We ran r2SCAN+rVV10 with HSE06 band edges on an I-on-Se substitution in TeSe5 [C2] (site 4c at 0.11 0.61 0.34, in the growth that favours it most) and found that its formation energy with Fermi level in mid gap is 1.87 eV.

When SrIn2O4 [Pnma] is calculated with r²SCAN, the electron Frohlich coupling is 1.26, the electron polaron binding is 81 meV, the electron polaron mass is 0.34 m_e and the mean longitudinal polar phonon is 63 meV.

When zinc blende SrO is calculated with HSE (remark: without LO-TO splitting), the top optical phonon is 323 cm⁻¹. In experiments on SrO (Fm-3m), the highest zone-centre phonon is 224 cm⁻¹.

When Nb3CuN [Pm-3m] is calculated with rMS-RPBEl, the density of states within about 0.2 eV of the Fermi level is 0.857 states/eV per atom.

When Sc3AgAu2 [P4/mmm] is calculated with r²SCAN, the states at Fermi level with spin-orbit coupling is 0.66 per eV per atom.

When La6SnBi [P4/mmm] is calculated with r²SCAN (remark: metallic, and in good metals electrons carry most of the heat), the bulk over shear modulus is 1.90, the longitudinal sound speed is 3.20 km/s, the transverse sound speed is 1.78 km/s, the mean sound speed is 1.98 km/s, the Debye temperature is 185 K and the minimum lattice thermal conductivity is 0.37 W/(m K).

We ran PET-OMat-S (machine-learned potential) on Hf3NiN [Cmcm] and found that its lowest optical phonon at the zone centre (negative if imaginary) is 74.42 cm⁻¹.

When Co5Si9P [I-4] is calculated with r²SCAN, the energy of formation is -0.4 eV per atom.

We ran r2SCAN+rVV10 on Th3BSe2 [C2/m] and found that its energy of formation is -1.4 eV per atom.

When FeNiAl2 [P4/mmm] is calculated with r²SCAN, the Neel temperature is 895 K, the mean field temperature is 1130 K, the Curie Weiss temperature is -592 K, the magnon bandwidth is 484 meV, the fastest magnon speed is 160 km/s and the slowest magnon speed is 130 km/s.

When a C-on-P substitution in BaMg2P2 [P-3m1] (in the growth that favours it most) is calculated with r2SCAN+rVV10 with HSE06 band edges, the formation energy with Fermi level at valence band top (charge +2) is 2.96 eV, the formation energy with Fermi level at valence band top (charge +1) is 2.26 eV, the formation energy with Fermi level at valence band top (charge 0) is 2.48 eV and the formation energy with Fermi level at valence band top (charge -1) is 3.28 eV.

We ran r²SCAN on Mg3Hf2Ni2 [Cmmm] and found that its colour CIELAB (L*) is 82, its colour CIELAB (a*) is 2, its colour CIELAB (b*) is 4 and its colour CIELAB (C*) is 5.

We ran r2SCAN+rVV10 on RbMnNpS4 [P21/m] and found that its mean Bader basin volume (Rb) is 27.5 Å³, its mean Bader basin volume (Mn) is 11.1 Å³, its mean Bader basin volume (Np) is 19.4 Å³ and its mean Bader basin volume (S) is 28.7 Å³.

When Cu3TiO4 [P2/m] is calculated with r2SCAN+U, the mean electron mass is 3.10 electron masses.

When Na4PaNp3N8 [R-3m] is calculated with r²SCAN, the mean Bader charge (Na) is 0.84 e, the mean Bader charge (Pa) is 2.50 e, the mean Bader charge (Np) is 2.20 e and the mean Bader charge (N) is -1.56 e.

We ran r2SCAN+rVV10 on K3Tl4AgCl8 [R-3m] and found that its band centre from the valence band top (filled shells, Ag 4d) is -1.51 eV, its electrons per atom (filled shells, Cl 3p) is 5.6 and its band centre from the valence band top (filled shells, Cl 3p) is -1.99 eV.